Compound  Space group  System  Theory  Remark  Result  measured
Br6Cs2Pa  Fm-3m  -  r2SCAN+rVV10  -  energy offset ΔE to the next same-spin valence band 2.37 eV; absolute energy difference between the majority- and minority-spin VBMs 2.39 eV  -
Ni3Ga3Al  R3m  (01-15) surface  r²SCAN  on the first side of (01−15), next to Ni  activation barrier Ea for H2(ads) dissociation calculated with the r2SCAN functional 0.22 eV; r2SCAN dissociative adsorption energy of H2 (adjacent fragments) -0.52 eV; H2 dissociation TS energy (r2SCAN) -0.03 eV  -
RbGeCl3  Amm2  -  GGA-PBEsol  -  volume 27.7 Å³ per atom  RbGeCl3 (P21/m): volume = 30.86 Å³/atom (diffraction)
NiAs-type STi  -  temperature: 300 K  r²SCAN  -  50% thermal conductivity accumulation frequency at 100 nm grain size 141 cm⁻¹; 90% thermal conductivity accumulation frequency at 100 nm grain size 231 cm⁻¹  -
N2ThZn  R-3m  -  r2SCAN shifted to the HSE06 gap  -  n∞ 2.40; clamped-ion dielectric permittivity ε(∞) 5.76; real refractive index (589 nm) 2.54; birefringence Δn at long wavelengths 0.097; birefringence Δn at 589 nm 0.142; Vd 13  -
CdS0.6875Se0.3125/CdS on InP(001)  -  -  HSE06 with spin–orbit coupling  -  CBO (CdS − CdS0.6875Se0.3125) 0.042 eV; VBO (CdS0.6875Se0.3125 − CdS) 0.264 eV; computed band gap of CdS0.6875Se0.3125 1.786 eV; computed band gap of CdS 2.092 eV  -
CaLaSe2  R-3m  -  r²SCAN  -  (ρλ)_ab 18.67 10⁻¹⁶ Ω m²; ρ0λ along c 26.73 10⁻¹⁶ Ω m²  -
GaNiPd6  P4/mmm  -  r²SCAN  -  maximum local magnetic moment 1.06 μB; saturation magnetization 0.00 T; modulus of the electron spin polarization P(EF) 0.00 %; ferromagnetic stabilization energy relative to the lowest competing magnetic order -25 meV per magnetic atom  -
SnO2(100) [P42/mnm] covered by PdS2(001) [Pbca]  -  -  r2SCAN+rVV10 with HSE06 band edges  -  VBO (PdS2 − SnO2) 2.85 eV; CBO (PdS2 − SnO2) 0.907 eV  -
Al3Ba2Ga4Mg  P-4m2  -  r²SCAN  -  real part of the dielectric function at 633 nm 6.5; imaginary part of the dielectric function at 633 nm 27  -
C3Ga6N2  R-3m  -  MACE-MPA-0 (machine-learned potential)  -  lowest zone-center optical phonon frequency (negative if imaginary) 65.08 cm⁻¹  -
HfIr2Cu  P4/mmm  -  optPBE-vdW  -  formation enthalpy -0.63 eV per atom  -
BO4ScSr  Pnma  -  r²SCAN  -  √⟨u²⟩ per Cartesian component for Sr at 298 K 0.078 angstrom; √⟨u²⟩ per Cartesian component for Sc at 298 K 0.073 angstrom; √⟨u²⟩ per Cartesian component for B at 298 K 0.074 angstrom; √⟨u²⟩ per Cartesian component for O at 298 K 0.086 angstrom  -
GeSi  C2/m  -  r2SCAN with spin–orbit coupling  -  spin splitting of the valence band 0.00 meV; coefficient α of the SOC-induced valence-band spin splitting 0.00 eV Å; spin splitting ΔCB 0.00 meV; coefficient α of the linear-in-k spin splitting in the conduction band 0.00 eV Å  -
C12H10O16Tb2  P-1  -  r2SCAN+rVV10  -  C24 31.0 GPa; C25 -1.6 GPa; C26 20.3 GPa; C34 -8.5 GPa; C35 -18.3 GPa; C36 7.5 GPa  -
AlNi5  P-62m  -  r²SCAN  -  width of the photon-energy range with hyperbolic dispersion 0.00 eV; ⟨ε2^inter⟩ (800–2500 nm) 41  -
Fd-3m YIr2(111) on Fm-3m Cu(111), fit 2  -  -  r2SCAN+rVV10  -  ideal work of separation (W_sep) 3.14 J m⁻²; minimum distance across the interface d_min 2.42 angstrom; contact potential difference -1.39 eV  -
CuAs2O4  P42/mbc  +0.75% biaxial strain in the (110) plane  r2SCAN+D3(BJ)  -  volume 14.6 Å³ per atom  unstrained CuAs2O4 (P42/mbc): volume = 14.69 Å³/atom (diffraction)
Ni2Pt3Rh  Cmmm  -  r²SCAN  -  Ni-3d N(EF) per eV per Ni atom 1.33; Rh-4d N(EF) per eV per Rh atom 1.23; Pt-5d N(EF) per eV per Pt atom 0.62  -
ZnV3O7  P-1  O 1s core level  HSE  -  binding energy EB (E_VBM = 0) 527.55 eV  -
Li2O2Pd  Immm  temperature: 600 K  r²SCAN  -  50% thermal conductivity accumulation frequency at 100 nm grain size 119 cm⁻¹; 90% thermal conductivity accumulation frequency at 100 nm grain size 260 cm⁻¹  -
InO4P  Pnma  -  r²SCAN  -  phonon free energy at 50 K 89 meV per atom; phonon free energy at 100 K 87 meV per atom; phonon free energy at 200 K 79 meV per atom; phonon free energy at 298 K 65 meV per atom; phonon free energy at 600 K -12 meV per atom; phonon free energy at 1000 K -165 meV per atom  -
CsAg3Ca4F12  Im-3  -  HSE  -  computed Eg (direct) 4.53 eV; computed SOC-corrected band gap 4.42 eV  -
PdGeSe3  C2/m  -  r2SCAN+rVV10 and r2SCAN  -  electron Fröhlich coupling constant 0.140; electron polaron binding energy 4.0 meV; electron polaron mass 0.36 m0; hole–LO-phonon Fröhlich coupling αh 0.246; E_bind of the hole polaron 7.2 meV; hole polaron effective mass 1.1 m0  -